Calculated properties

Compound  Symmetry  System  Method  Remark  Result  measured
CaAu4InGa2  R-3m  -  r2SCAN  -  maximum ρλ over the transport axes 25.2 ×10⁻¹⁶ Ω m²  -
Co3O2F4  P21/c  at 600 K  r2SCAN+U  -  upper cut-off frequency enclosing 50% of the integrated spectral thermal conductivity κ(ω) 88 cm-1; upper cut-off frequency enclosing 90% of the integrated spectral thermal conductivity κ(ω) 221 cm-1  -
CuScSb₂S₅  Cmc2₁  holes  r2SCAN with spin–orbit coupling  The undoped crystal's own electrons and holes change the coefficient by 10 μV/K or more up to 10¹⁸ per cm³ at 900 K, and the second set's often at heavier doping and lower temperature too. Those values hang on the gap, and on giving electrons and holes the same relaxation time. r2SCAN usually makes a gap too narrow. HSE06 gives these bands a gap of 1.53 eV  Seebeck coefficient S at T = 300 K and doping concentration 1e+18 cm⁻³ 550 uV/K; Seebeck coefficient S at T = 300 K and doping concentration 1e+19 cm⁻³ 354 uV/K; Seebeck coefficient S at T = 300 K and doping concentration 1e+20 cm⁻³ 168 uV/K; Seebeck coefficient S at T = 300 K and doping concentration 1e+21 cm⁻³ 40 uV/K  -
orthorhombic perovskite BaTiO₃(010)/Sc₄C₃(110) heterointerface  -  -  r2SCAN+rVV10 with HSE06 band edges  -  valence-band offset (BaTiO₃ minus Sc₄C₃) -4.11 eV; conduction-band offset (BaTiO₃ minus Sc₄C₃) -1.57 eV  -
Mo(SO4)2  P-1  -  r2SCAN+U+rVV10  -  depth of the opposite-spin VBM below the overall VBM 1.02 eV; CBM offset between the two spin channels 1.21 eV  -
calcite CaCO3  R-3c  -  r2SCAN+rVV10  -  average volume per atom 12.1 A^3/atom  volume 12.23 Å³/atom (298 K, diffraction)
Ca4In  I4/m  -  HSE06  -  average volume per atom 37.7 A^3/atom  -
Zn₄V₂O₉  P2₁  -  r2SCAN shifted to the HSE06 gap  -  direct optical absorption onset E_onset at 1 μm⁻¹ 4.27 eV; calculated absorption edge offset above Eg 0.27 eV; direct optical absorption onset E_onset at 10 μm⁻¹ 4.59 eV; direct absorption coefficient at 589 nm 0.00 per μm; ideal solar cell efficiency η (thickness L = 0.5 μm, direct absorption) 0.0 %  -
Ta₂VMn  P4/mmm  -  PBEsol  -  enthalpy of formation -0.14 eV atom⁻¹  -
LaCo₃Cu₂  P6/mmm  -  r2SCAN  -  electric field gradient (EFG) Vzz at lanthanum nuclei 3.24 ×10²¹ V/m²; EFG asymmetry (La) 0.00; abs(CQ) for La 16.1 MHz; highest La NQR frequency 3.46 MHz; electric field gradient (EFG) Vzz at cobalt nuclei 4.56 ×10²¹ V/m²; EFG asymmetry (Co) 0.37  -
Sc4HfRu5  P4/mmm  -  r2SCAN  -  electric field gradient (EFG) Vzz at hafnium nuclei 1.34 ×10²¹ V/m²; EFG asymmetry (Hf) 0.00; abs(CQ) for Hf 109 MHz; highest Hf NQR frequency 23.3 MHz  -
HfZrC  C2/m  -  r2SCAN  -  shear modulus G 61.1 GPa; Young's modulus 159 GPa; Poisson's ratio 0.30; mass density 9.27 g/cc; bulk modulus B 130 GPa; universal anisotropy index (5G_V/GR + KV/KR − 6) 3.3  -
KBiNb₂O₆  I4̄2m  -  LDA  -  calculated Eg 0.00 eV  -
cubic diamond (C)  -  holes  HSE06 with spin–orbit coupling  -  Seebeck coefficient S at T = 900 K and doping concentration 1e+18 cm⁻³ 667 uV/K; Seebeck coefficient S at T = 900 K and doping concentration 1e+19 cm⁻³ 469 uV/K; Seebeck coefficient S at T = 900 K and doping concentration 1e+20 cm⁻³ 274 uV/K; Seebeck coefficient S at T = 900 K and doping concentration 1e+21 cm⁻³ 104 uV/K  -
Ag₂HgSiSe₃Te(010) surface  Cm  4.2 Å thick layer  r2SCAN+SOC  -  surface electron affinity χ 3.68 eV  -
wurtzite GaN  P63mc  Ge on Ga's site next to interstitial F  HSE06  F_i can rearrange into a lower defect  pair binding energy ((Ge_{Ga}-Fᵢ)²⁺ from Ge_{Ga}⁺ + Fᵢ⁺, > 0 is attractive) -0.56 eV; pair binding energy ((Ge_{Ga}-Fᵢ)⁰ from Ge_{Ga}⁺ + Fᵢ⁻, > 0 is attractive) 0.48 eV  -
C₁₁H₁₁NO₂  P2₁/m  -  HSE06  -  calculated Eg^dir 3.97 eV; calculated Eg^SOC 3.90 eV  -
CdC₂H₃PO₃·H₂O  Pmn2₁  -  r2SCAN+rVV10  -  enthalpy of formation -1.00 eV atom⁻¹  -
CaAu₄Zn₆  P6̄m2  -  r2SCAN  -  stiffness matrix element C11 112 GPa; stiffness matrix element C12 92.7 GPa; stiffness matrix element C13 86.5 GPa; stiffness matrix element C33 127 GPa; stiffness matrix element C44 15.9 GPa  -
AgZnIn₄  I422  -  r2SCAN  -  hyperbolic bandwidth 0.00 eV; C*ab 0.0; L* 94; red–green coordinate a* 0.00; b* 0.0; minimum ħω_p over polarizations 7.94 eV  -
Y₃MgZn₄  R3̄m  -  r2SCAN  -  number of electrons in occupied 4d states per Y atom 2.7; Y 4d-band center vs. EF (occupied states) -1.77 eV; number of electrons in occupied 3d states per Zn atom 9.9; Zn 3d-band center vs. EF (occupied states) -7.26 eV  -
CsPbVS4  P21/m  -  r2SCAN+rVV10  -  average volume per atom 28.8 A^3/atom  -
CaAl₂Se₄(100) surface  I422  11.2 Å thick layer  HSE06  -  specific surface energy 0.14 J/m²  -
Cu₂ZrTeSeS  C2/m  -  r2SCAN  -  ε(0) 14.6  -